With r2SCAN+D3(BJ)-ATM, we obtain for Au4Sn3GeAs4 [P1] a formation enthalpy of -0.09 eV/atom.
Calculations on Cs2Se3V [Cmcm, no. 63] with r²SCAN yield a mass density of 4.43 g/cm³, an energy relative to the most stable decomposition products of 27 meV/atom and a cohesive energy Ec of 3.54 eV/atom.
Calculations on CuSe7SiY3 [P63, no. 173] (at 600 K) with r²SCAN yield a 50% thermal conductivity accumulation frequency of 36 cm^-1 and a 90% thermal conductivity accumulation frequency of 112 cm^-1.
With r²SCAN, we obtain for tetragonal Si3W5 (at 300 K) a 50% thermal conductivity accumulation frequency of 74 cm^-1 and a 90% thermal conductivity accumulation frequency of 169 cm^-1.
With r²SCAN, we obtain for Pt4Sc3Y [P4/mmm, no. 123] an average QTAIM atomic volume of Y of 13.6 Å^3, an average QTAIM atomic volume of Sc of 10.3 Å^3 and an average QTAIM atomic volume of Pt of 26.0 Å^3.
With r2SCAN + SOC, we obtain for AgLa2OP2 [C2/m, no. 12] (remark: The undoped crystal's own electrons and holes change the coefficient by 10 μV/K or more up to 10¹⁹ per cm³ at 600 K and up to 10²⁰ at 900 K, and the second set's often at heavier doping and lower temperature too. Those values hang on the gap, and on giving electrons and holes the same relaxation time. r2SCAN usually makes a gap too narrow. HSE06 gives these bands a gap of 0.57 eV) an intrinsic σ/τ at room temperature of 0.0036 ×10¹⁸ per Ω m s, an intrinsic σ/τ at 600 K of 0.25 ×10¹⁸ per Ω m s and an intrinsic σ/τ at 900 K of 1.2 ×10¹⁸ per Ω m s.
With r2SCAN+rVV10 with HSE06 band edges, we obtain for cubic KBr(110) on top of half-Heusler ThNiSn(110), coincidence cell 2 a hole barrier from KBr into ThNiSn of -4.22 eV and an electron barrier from ThNiSn into KBr of 1.06 eV.
Calculations on Ni2PtRh [I-4m2, no. 119] with r2SCAN + SOC yield a Rh orbital magnetic moment (spin quantization axis along c) of 0.050 μB.
Calculations on As2Ge [Pa-3, no. 205] with GGA-PBEsol yield a calculated band-gap energy of 0.00 eV. When As2Ge (Pbam) is measured, the band gap is 1.06 eV.
With r2SCAN+rVV10, we obtain for Cs3LiTe6U2 [C2/m, no. 12] an average QTAIM atomic volume of Cs of 40.1 Å^3, an average QTAIM atomic volume of Li of 4.8 Å^3, an average QTAIM atomic volume of U of 23.1 Å^3 and an average QTAIM atomic volume of Te of 49.9 Å^3.
With r²SCAN, we obtain for La2Mg3Ag9 [C222] a dNN(Ag–Ag) of 2.78 Å, a closest Mg–Ag contact distance of 2.78 Å, a dNN(Mg–Mg) of 2.78 Å and a closest La–Ag contact distance of 3.11 Å.
With r2SCAN with HSE06 band edges, we obtain for Cl on S's site in KNaS [Pnma] (in the growth that favours it most) (remark: further charges may be stable) a defect formation energy with EF halfway between the VBM and CBM of -0.25 eV.
With r2SCAN+rVV10, we obtain for NbSe5V [P21/m, no. 11] a magnetic moment on the niobium atom of 0.06 μB and a magnetic moment on the vanadium atom of 1.58 μB.
With PET-MAD-S 1.6 (machine-learned potential), we obtain for SiSnGe2O8 [Imm2] a lowest optical-branch frequency at the BZ center (negative for an imaginary mode) of 139.5 cm^-1, a mean κ_lat (T = 300 K) of 19.09 W/(m K) and an average lattice thermal conductivity of the isotopically pure crystal at room temperature of 19.78 W/(m K).
Calculations on Y2MgCo [P4/mmm] with r²SCAN yield a resistivity–mean free path product along the worst axis of 43.1 ×10⁻¹⁶ Ω m² and a degree of transport spin polarisation of 84 %.
With HSE, we obtain for MoPt [P4/nmm] a formation enthalpy of -0.24 eV/atom.
Calculations on tephroite (Mn2O4Si) with HSE yield a largest absolute integrated magnetization in any Mn atomic sphere of 4.27 μB. Experiment gives it an ordered moment of 2.56 μB (tephroite, single crystal, for Mn, 20 K, M1 site, antiferromagnetic component, in applied magnetic field, polarized neutron diffraction).
With r²SCAN, we obtain for recoil-free γ-ray resonance absorption by tin-119 in Ca2Cu3NiSn4 [P-4m2, no. 115] an average isomer shift relative to CaSnO3 or SnO2 of 1.87 mm/s.
Calculations on Co3Te4 [Fd-3m] with r²SCAN (remark: the magnetic order is undecided) yield a total magnetic moment per atom of 0.00 Bohr magnetons per atom.
With r2SCAN shifted to the HSE06 gap, we obtain for O6OsScSr [P312, no. 149] a calculated offset of the absorption onset above the band gap of 0.15 eV, an optical absorption edge at 10 μm⁻¹ (direct transitions only) of 1.41 eV, a coefficient of direct absorption for 589 nm light of 0.00 per μm and an ideal PCE at 0.5 μm absorber thickness (direct transitions only) of 17.8 %.
With HSE12s, we obtain for the V_Te^0 defect in Cs3RbTe2 [P-4m2, no. 115] (24-atom cell) a calculated largest eigenvalue gap in the neighborhood of the Fermi level of 1.626 eV and a calculated HOMO-LUMO gap of 0.781 eV.
With HSE, we obtain for a (001)-oriented monoclinic Cl3CsSn surface (Cl termination above Sn, from the bulk band edges) a surface electron affinity of 2.92 eV. As measured, Cl3CsSn (Pm-3m) has a surface electron affinity of 3.47 eV (film, IPES aligned with DFT DOS).
With r²SCAN, we obtain for Al2CaIn2Ir [Pmma, no. 51] a C_abs/V of a small sphere in water (400–700 nm) of 9.6 μm²/μm³ and a C_abs/V of a small sphere in water (700–1350 nm) of 4.9 μm²/μm³.
With r2SCAN+rVV10, we obtain for Cd5S4Te [R3m, no. 160] (at 300 K) a 3rd-order/2nd-order force ratio in percent for thermal displacements with classical statistics of 25, a percentage share of four-phonon interactions in the scattering of heat-conducting phonons of 31 and a wave-like tunneling share of κL in percent of 3.
Calculations on Cd4SSe3TeZn [C2, no. 5] (Imm2 order with 40% unlike pairs) with HSE yield a mean atomic volume of 28.1 Å^3/atom.
With r²SCAN, we obtain for Ag5In7Sr [Imm2, no. 44] a real part of the relative permittivity at 633 nm of -21 and an imaginary dielectric function ε2(633 nm) of 23.
Calculations on MgNZr3 [C2/m, no. 12] with r²SCAN yield an absorptive part ε2 of the interband dielectric function averaged from 800 to 2500 nm of 33.
With r2SCAN+U, we obtain for Cs2KTiF6 [Immm] a cesium 5p occupation number per atom of 5.9, an occupied Cs 5p band centre relative to the VBM of -9.07 eV, a potassium 3p occupation number per atom of 6.0, an occupied K 3p band centre relative to the VBM of -13.86 eV, a titanium 3d occupation number per atom of 2.0 and an occupied Ti 3d band centre relative to the VBM of -3.68 eV.
With r²SCAN, we obtain for Ag2CoSc6 [Amm2, no. 38] a closest Sc–Co contact distance of 2.54 Å and a closest Sc–Ag contact distance of 2.87 Å.
With r²SCAN, we obtain for Ca7Mg2N6 [C2/m, no. 12] an RMS atomic displacement (N, a axis, 298 K) of 0.096 Å, a root mean square displacement (RMSD) of N along the crystallographic b axis at 298 K of 0.098 Å and a u_rms of N along c at 298 K of 0.099 Å.
With mTASK, we obtain for HfPt2Se4Te2 [P-3m1, no. 164] (remark: doubtful) a density of states within about 0.2 eV of the Fermi energy of 0.172 states/eV per atom.
With r²SCAN, we obtain for Ba3CuZn3 [C2/m] a formation enthalpy of -0.13 eV/atom.